Simulation summary

According to PBEsol, LaTa3O9 in C2/m (-1.6% uniaxial strain along [001]) has a computed lowest direct bandgap of 2.421 eV.
According to r²SCAN+rVV10, InAlN2 in R3m (-0.5% biaxial strain in the (0001) plane) has a computed lowest direct bandgap of 1.222 eV. In the lab, Al0.5In0.5N (alloy, wurtzite, P63mc) shows an optical gap of 2.56 eV (film, sputtered on sapphire, degenerate n-type 10^20-10^21 cm-3, Burstein-Moss shifted).
At the GW (G0W0 from PBE) level, half-Heusler TiNiSi (-1.2% uniaxial strain along [001]) shows a computed lowest direct bandgap of 2.083 eV.
According to PBE0@PBE, LiAgCl2 in R-3m (-3% uniaxial strain along [0001]) has a computed lowest direct bandgap of 5.311 eV.
According to HSE06@PBE, Pb2ZrSnO6 in I4/m has a computed lowest direct bandgap of 3.496 eV.
According to HSE06, ScYN2 in P4/nmm has a computed lowest direct bandgap of 1.029 eV.
According to HSEsol, Al2InN3 in P-3m1 has a computed lowest direct bandgap of 4.225 eV.
At the GW (G0W0 from PBE) level, BeTe in F-43m (+3.6% biaxial strain in the (110) plane, other dimensions held) shows a computed lowest direct bandgap of 4.187 eV. Measurements on unstrained BeTe (F-43m) find a smallest direct gap of 4.2 eV.
At the LDA level, MgCdZn6O8 in Cm (+1% biaxial strain in the (001) plane, other dimensions held) shows a computed lowest direct bandgap of 0.864 eV.
At the HSE06 level, In3AlP4 in P3m1 (on the lattice of Ga3AlP4) shows a computed lowest direct bandgap of 2.524 eV. Experimentally, In3AlP4 (alloy, P63mc) has a band gap of 2.05 eV (nanostructure, 300 K, cathodoluminescence).
At the GW (G0W0 from PBE) level, rock-salt BaSe (+2% biaxial strain in the (001) plane) shows a computed lowest direct bandgap of 3.365 eV. In the lab, unstrained BaSe (NaCl type, Fm-3m) shows a smallest direct gap of 3.66 eV (single crystal, 2 K, direct gap at X point).
At the r²SCAN0 level, B3 BeS (-3% uniaxial strain along [111]) shows a computed lowest direct bandgap of 7.576 eV.
At the PBEsol0 level, rhombohedral GeTe (-3% uniaxial strain along [1-100]) shows a computed lowest direct bandgap of 1.621 eV.
At the PBE+D3(BJ) level, In2AlP3 in I-4m2 shows a computed lowest direct bandgap of 1.306 eV.
According to PBE0@PBE, a (100)-oriented Cs2Se3 surface in Cmc21 (12.2 Å film) has a computed lowest direct bandgap of 2.470 eV.
At the GW (G0W0 from PBEsol) level, PbF2 in Fm-3m (at 15 GPa) shows a computed lowest direct bandgap of 6.558 eV. As measured, PbF2 (cubic, Fm-3m) at ambient pressure has a band gap of 5.0 eV.
According to HSE06@PBE, vacancy-ordered double perovskite Cs2SnCl6 in Fm-3m has a computed lowest direct bandgap of 4.037 eV. When it is measured, the band gap is 3.9 eV (vacancy-ordered double perovskite).
At the HSE06@PBE level, the (010) surface of GeSi2N4 in P21/m (7.4 Å film) shows a computed lowest direct bandgap of 2.342 eV.
According to HSE06@PBE, YGaN2 in I-42d has a computed lowest direct bandgap of 3.726 eV.
According to GW (G0W0 from PBE), Al2PAs in P3m1 (+3.6% biaxial strain in the (0001) plane) has a computed lowest direct bandgap of 2.042 eV.
At the HSE06@PBE level, Ga2CS in P3m1 (+3% biaxial strain in the (0001) plane) shows a computed lowest direct bandgap of 1.643 eV.
According to GW (G0W0 from PBE), cuprite Cu2O has a computed lowest direct bandgap of 1.251 eV. Measurements on it find a band gap of 2.1 eV (298 K).
At the r2SCAN level, Cd2SeTe in R3m shows a computed lowest direct bandgap of 0.634 eV.
According to LDA, Na3BS3 in C2/c (+3% shear strain between [001] and [010]) has a computed lowest direct bandgap of 2.464 eV.
At the r²SCANh level, NaCl-type SrS shows a computed lowest direct bandgap of 3.948 eV. Experiment gives it a smallest direct gap of 4.83 eV (NaCl structure, 2 K, at X).
At the PBE0@PBE level, LiAgIn2S4 in I-4 (on the lattice of LiAgIn2Se4) shows a computed lowest direct bandgap of 2.727 eV.
At the r2SCAN level, KLaZr2O6 in Amm2 shows a computed lowest direct bandgap of 4.118 eV.
At the PBE+D3 level, AlB7N8 in P-6m2 (at 2 GPa) shows a computed lowest direct bandgap of 2.438 eV.
At the GW (G0W0 from PBEsol) level, PbTiO3 in P4mm (+2.25% biaxial strain in the (001) plane, other dimensions held) shows a computed lowest direct bandgap of 3.938 eV.
According to PBE0+D3(BJ), Cu2Ti3TeP6O24 in R3 (-1.5% biaxial strain in the (0001) plane) has a computed lowest direct bandgap of 2.901 eV.
At the HSE06@PBE level, MgCd2Se3 in P3m1 shows a computed lowest direct bandgap of 1.871 eV.
According to HSE03, a sheet of GaTe has a computed lowest direct bandgap of 2.154 eV.